compound & space group & case & measured & theory & remark & result \\
\hline
amorphous As40Ge18Se42 & - & - & - & r2SCAN+rVV10 & a learned potential made the glass & electronic dielectric constant 9.12; static dielectric constant 12.2 \\
GeO8Sn3 & Immm & Sn self-interstitial & - & r2SCAN with HSE06 band edges & further charges may be stable & transition level above valence band (+4/+2) 1.85 eV; transition level below conduction band (+4/+2) 1.03 eV; transition level above valence band (+2/+1) 2.79 eV; transition level below conduction band (+2/+1) 0.08 eV; transition level above valence band (+1/0) 2.85 eV; transition level below conduction band (+1/0) 0.02 eV \\
zinc sulfide & P6_3mc & - & ZnS (F-43m): Poisson's ratio = 0.28 (multispectral grade); ZnS (phase not stated): Young's modulus = 75 GPa (CVD material), density = 4.08 g/cm³ (CVD material), bulk modulus = 77.1 GPa; ZnS (β, F-43m): shear modulus = 31.2 GPa & r2SCAN & - & shear modulus 35.8 GPa; Young's modulus 93.1 GPa; Poisson ratio 0.30; density 4.13 g/cm³; hydrostatic bulk modulus 78.5 GPa; universal anisotropy index 0.17 \\
AmKO12W4 & P4/mmm & - & - & r2SCAN+U & - & field gradient Vzz (K) 0.31 ×10²¹ V/m²; field gradient's asymmetry (K) 0.02; quadrupole coupling size (K) 0.453 MHz; highest NQR line (K) 0.226 MHz; field gradient Vzz (W) -3.94 ×10²¹ V/m²; field gradient's asymmetry (W) 0.33 \\
Ba2SSeTe2 & P1 & biaxially strained by +2.4% in the (001) plane & - & evGW0@r2SCAN & - & calculated band gap 2.19 eV \\
bismuth oxide & P6_3mc & - & - & r2SCAN + SOC & - & undoped conductivity over relaxation time (900 K) 0.00012 ×10¹⁸ per Ω m s \\
Ba6S5F & C2/m & - & - & r2SCAN+rVV10 & - & unscreened plasma energy of free electrons 2.43 eV; least unscreened plasma energy over polarisations 2.31 eV; lowest plasmon 1.22 eV; interband onset 3.37 eV; width of clear window above plasmon 2.15 eV; sunlight absorbed by an opaque piece 76 % \\
Ti3AlC & Pm-3m & - & shear modulus = 83.4 GPa (powder), Young's modulus = 208.9 GPa (powder), Poisson's ratio = 0.25 (powder), bulk modulus = 140.4 GPa (powder) & r2SCAN & - & shear modulus 109 GPa; Young's modulus 267 GPa; Poisson ratio 0.23; density 4.19 g/cm³; hydrostatic bulk modulus 162 GPa; universal anisotropy index 0.13 \\